Computed values

compound & functional & iron site moment [Bohr magnetons] & nickel site moment [Bohr magnetons] & experiment \\
\hline
L10 NiFe & r²SCAN & 2.95 & 0.76 & Fe0.5Ni0.5 (alloy, Fm-3m): ordered moment = 2.54 μB (single crystal, for Fe, 300 K, disordered, neutron scattering); NiFe (alloy, Fm-3m): ordered moment = 0.6 μB (for Ni, neutron diffuse scattering) \\